Benchmark for AlB2-type NbB2 (P6/mmm)

Lattice constant c
- experiment: 3.3 Å (ε, AlB2 type)
- calculated, LAK: 3.363 Å
- calculated, rVV10: 3.356 Å
- calculated, DFT-LDA: 3.274 Å
- calculated, r²SCAN+D4: 3.305 Å
- calculated, r²SCAN: 3.323 Å
- calculated, revPBE: 3.337 Å
- calculated, PBE0: 3.284 Å
- calculated, GGA-PBEsol: 3.288 Å
- calculated, rev-vdW-DF2: 3.324 Å
- calculated, HSE: 3.289 Å
- calculated, vdW-DF-cx: 3.306 Å
- calculated, optB86b-vdW: 3.323 Å
- calculated, GGA-PBE: 3.324 Å
- calculated, SCAN: 3.333 Å

Density
- experiment: 6.98 g/cm³ (hexagonal)
- experiment: 6.9 g/cm³
- experiment: 6.8 g/cm³ (hexagonal, 298 K)
- experiment: 6.97 g/cm³ (hexagonal)
- calculated, DFT-LDA: 7.09 g/cm³
- calculated, r²SCAN+rVV10: 6.89 g/cm³
- calculated, r²SCAN: 6.87 g/cm³
- calculated, GGA-PBE: 6.838 g/cm³
- calculated, GGA-PBEsol: 6.971 g/cm³

Thermal expansion at 300 K
- experiment: 8 10⁻⁶/K (300 to 1300 K)
- experiment: 8.2 10⁻⁶/K
- experiment: 7.9 10⁻⁶/K (293 to 1273 K)
- calculated, DFT-LDA: 5.396 10⁻⁶/K
- calculated, GGA-PBEsol: 5.596 10⁻⁶/K
- calculated, r²SCAN: 6.4 10⁻⁶/K
- calculated, PBEsol, fully quasi-harmonic: 5.9 10⁻⁶/K
- calculated, PET-OMAD-S (machine-learned potential): 8.115 10⁻⁶/K
- calculated, PBEsol, quasi-harmonic to first order: 5.7 10⁻⁶/K

Band gap
- experiment: 0 eV (AlB2 type, a metal, no gap)
- calculated, rev-vdW-DF2: 0.00 eV
- calculated, HSE12s: 0.00 eV
- calculated, MN15-L: 0.00 eV
- calculated, AM05: 0.00 eV
- calculated, WC: 0.00 eV
- calculated, r²SCAN: 0.00 eV
- calculated, HSE: 0.00 eV
- calculated, GW (G0W0@PBE): 0.00 eV
- calculated, MS2: 0.00 eV
- calculated, mBEEF: 0.00 eV
- calculated, GGA-PBEsol: 0.00 eV
- calculated, GGA-PBE: 0.00 eV
- calculated, PBE+rVV10L: 0.00 eV
- calculated, DFT-LDA: 0.00 eV

Formation energy
- experiment: -251.2 kJ/mol, or -0.8678 eV/atom (formation enthalpy, 298 K)
- experiment: -60 kcal/mol, or -0.867 eV/atom (formation enthalpy, 298 K)
- experiment: -246.9 kJ/mol, or -0.853 eV/atom (formation enthalpy, hexagonal)
- calculated, rVV10: -0.651 eV/atom
- calculated, PET-OMATPES (a learned potential that was trained on r²SCAN), at its own relaxed structure and not DFT's: -0.713 eV/atom
- calculated, r²SCAN0: -0.824 eV/atom
- calculated, r²SCAN+rVV10: -0.771 eV/atom
- calculated, HSE: -0.81 eV/atom
- calculated, GGA-PBEsol: -0.79 eV/atom
- calculated, r²SCAN: -0.756 eV/atom
- calculated, r²SCANh: -0.783 eV/atom
- calculated, optB88-vdW: -0.683 eV/atom
- calculated, PBE0: -0.812 eV/atom
- calculated, HSE06+D3: -0.881 eV/atom
- calculated, GGA-PBE: -0.732 eV/atom
- calculated, PET-OMat-S (machine-learned potential): -0.689 eV/atom
- calculated, revTPSS: -0.817 eV/atom

Heat capacity at 300 K
- experiment: 49.41 J/(mol K) (heat capacity, 298.16 K)
- calculated, r²SCAN: 50.4 J/(K mol NbB2)
- calculated, PET-OMAD-S (machine-learned potential): 50.64 J/(K mol NbB2)
- calculated, DFT-LDA: 49.08 J/(K mol NbB2)
- calculated, PBEsol, quasi-harmonic to first order, at constant pressure: 50.1 J/(K mol NbB2)
- calculated, GGA-PBEsol: 49.5 J/(K mol NbB2)

Young's modulus
- experiment: 637 GPa (ε, AlB2 type)
- experiment: 539 GPa (powder)
- experiment: 650 GPa (hexagonal)
- experiment: 630 GPa
- calculated, r²SCAN+rVV10: 498.6 GPa
- calculated, PET-OMAD-S (machine-learned potential): 444.4 GPa
- calculated, GGA-PBE: 494 GPa
- calculated, r²SCAN: 512.2 GPa
- calculated, rev-vdW-DF2: 486.4 GPa
- calculated, MACE-MPA-0 (machine-learned potential): 473.9 GPa
- calculated, DFT-LDA: 544 GPa
- calculated, GGA-PBEsol: 530 GPa
- calculated, PET-OMat-S (machine-learned potential): 484.3 GPa
- calculated, BEEF-vdW: 502.6 GPa
- calculated, PET-MAD-S 1.6 (machine-learned potential): 381 GPa
- calculated, optB88-vdW: 473.6 GPa
- calculated, CHGNet 0.3.0 (machine-learned potential): 143.1 GPa
- calculated, HSE: 531.2 GPa

Cohesive energy
- experiment: 480.3 kcal/mol, or 6.943 eV per atom (derived from formation enthalpy at 298 K)
- experiment: 7.05 eV per atom (hexagonal, atomization energy from thermochemical data at 298 K)
- calculated, the RPA on formation and cohesion (on r²SCAN's orbitals): 6.79 eV/atom
- calculated, GGA-PBE: 7.23 eV/atom
- calculated, r²SCAN: 7.03 eV/atom
- calculated, RPA, on the r²SCAN structure: 6.79 eV/atom
- calculated, r²SCAN+rVV10: 7.23 eV/atom

Electron-phonon coupling
- experiment: 0.36 (polycrystal, by McMillan's formula, McMillan formula from calorimetric Tc and Debye temperature)
- calculated, r²SCAN: 0.801
- calculated, GGA-PBEsol: 0.685
- calculated, linear response in r²SCAN: 0.81
- calculated, linear response in PBEsol: 0.69

Entropy at 300 K
- experiment: 37.7 J/(mol K) (standard entropy, 298 K)
- experiment: 39 J/(mol K) (standard entropy, 298 K)
- experiment: 37.4 J/(mol K) (standard entropy, hexagonal, 298 K)
- experiment: 38.1 J/(mol K) (standard entropy, 298.15 K, low-temperature heat capacity)
- calculated, DFT-LDA: 38.34 J/(K mol NbB2)
- calculated, PET-OMAD-S (machine-learned potential): 40.71 J/(K mol NbB2)
- calculated, GGA-PBEsol: 39.09 J/(K mol NbB2)